DFT results

Within PBEsol, Ga₆AsSb₅ (Pmm2, #25) is found to have a θD from elastic constants of 258.4 K.
Bi₂SnAgTe₄ (P2/m, #10) was studied in PET-MAD-S 1.6 (machine-learned potential), where its cell volume per atom equals 32 Å^3/atom.
Within r2SCAN with HSE06 band edges, N on S's site in Cu3NbSe2S2 (Cmm2) (remark: further charges may be stable) is found to have a number of unpaired electrons in the 0 charge state of 1 and a number of unpaired electrons in the -1 charge state of 0.00.
Within r²SCAN, Na2GeO3 (Cmc21) (remark: signs depend on the cell's orientation) is found to have a d15 coefficient of 3.1 pC/N, a d24 coefficient of 2.5 pC/N, a d31 coefficient of 2.8 pC/N, a d32 coefficient of 6.4 pC/N and a d33 coefficient of -14.3 pC/N.
Within r²SCAN, RuTlSbO₆ (P312, #149) is found to have a calculated electronic band gap of 0.0 eV.
AgMn₄Hf₅ (P4/mmm, #123) was studied in r²SCAN, where its bandgap calculated with spin–orbit coupling (SOC) equals 0.00 eV.
Within PET-OMAD-S (machine-learned potential), cobalt(II) selenide (P6₃/mmc, #194) is found to have a cell volume per atom of 14 Å^3/atom. When it is measured, the volume is 15.12 Å³/atom (diffraction).
MoPb₂KF₈ (P2/m, #10) was studied in HSE06, where its calculated direct band gap equals 3.55 eV.
the tetragonal BaTiO₃(110)/cubic RbGeI₃(110) interface was studied in r2SCAN+rVV10 with HSE06 band edges, where its Ev(film) - Ev(substrate) equals -2.01 eV and its Ec(film) - Ec(substrate) equals 0.919 eV.
Within PET-OMAD-S (machine-learned potential), Y₂CaAs₂ (P4/mbm, #127) is found to have a cell volume per atom of 24 Å^3/atom.
Within PBEsol, AlZnLa (Imm2, #44) is found to have a formation energy from the elements of -0.4 eV per atom.
CsCl-type HoHg(100) deposited on orthorhombic Si₂CN₄(100) was studied in r2SCAN+rVV10 (remark: this method failed a lab check: work of separation), where its work of separation per unit area equals 2.73 J/m².
Ba2Pd4Sb3P (P-4m2) was studied in r²SCAN, where its 5p orbital population per Ba atom (occupied states) equals 6.0, its band center ε_5p − EF of occupied Ba states equals -13.34 eV, its 4d orbital population per Pd atom (occupied states) equals 9.4, its band center ε_4d − EF of occupied Pd states equals -3.16 eV, its 5s orbital population per Sb atom (occupied states) equals 1.7 and its band center ε_5s − EF of occupied Sb states equals -9.51 eV.
Au₆Ag₂Si (P6̄2m, #189) was studied in r²SCAN, where its avg. Bader vol. (Ag) equals 15.4 Å³, its avg. Bader vol. (Au) equals 19.0 Å³ and its avg. Bader vol. (Si) equals 11.6 Å³.
Within r²SCAN, Ru₄V₃Mg (P4/mmm, #123) is found to have a single-crystal elastic constant C11 of 379 GPa, a single-crystal elastic constant C12 of 138 GPa, a single-crystal elastic constant C13 of 112 GPa, a single-crystal elastic constant C33 of 308 GPa, a single-crystal elastic constant C44 of 106 GPa and a single-crystal elastic constant C66 of 111 GPa.
Within r²SCAN, ordered MnGa₀.₅Al₀.₅ (Pmmm, #47) is found to have a cell volume per atom of 14 Å^3/atom.
Within PBEsol, zinc tungstate (I4₁/a, #88) is found to have an average electronic part of the relative permittivity of 5.359, a n_avg (long-wavelength limit, mean over directions) of 2.315 and an optical anisotropy Δn (ne − no) of -0.145. When ZnWO4 (P2/c) is measured, the refractive index is 2.2.
Within r²SCAN, AlBe₂CuFe₂ (P4/mmm, #123) is found to have a calculated density of 5.71 g/cc, an E_compound − E_competing phases of 97 meV/atom, a cohesive energy (E_coh) of 4.20 eV per atom and a N(EF) of 0.34 per eV per atom.
Within MACE-MPA-0 (machine-learned potential), MgZr3As (Pm-3m) (remark: without LO-TO splitting) is found to have a highest optical phonon frequency at Γ of 360 cm⁻¹.
Within r²SCAN, NpCuAg₂O₆ (C2/m, #12) is found to have a calculated electronic band gap of 0.0 eV.
ZrMg₅Y₄ (P4/mmm, #123) was studied in r²SCAN, where its zz component of the Zr electric-field-gradient tensor in its principal axis system equals 2.21 ×10²¹ V/m², its ηQ(Zr) equals 0.98, its magnitude of the Zr quadrupole coupling constant equals 9.40 MHz and its highest ν_NQR(Zr) equals 2.50 MHz.
orthorhombic PdSe2 (Pbca) was studied in MS2, where its cell volume per atom equals 23 Å^3/atom. In the lab, it shows a volume of 21.20 Å³/atom (diffraction).
Within HSE06, a neutral vacant Pd site in PdLa₂Si₃ (P6/mmm, #191) (24-atom cell, chemical potentials of the pure elements) (remark: doubtful: it includes the strain energy of another functional's geometry) is found to have a ΔEf of 2.8 eV.
hexagonal barium titanium sulfide (P6₃/mmc, #194) was studied in HSE06 + spin-orbit coupling, where its intrinsic charge-carrier density (ni, 300 K) equals 3.2e+17 cm⁻³, its intrinsic charge-carrier density (ni, 600 K) equals 4.8e+18 cm⁻³ and its intrinsic charge-carrier density (ni, 900 K) equals 1.9e+19 cm⁻³.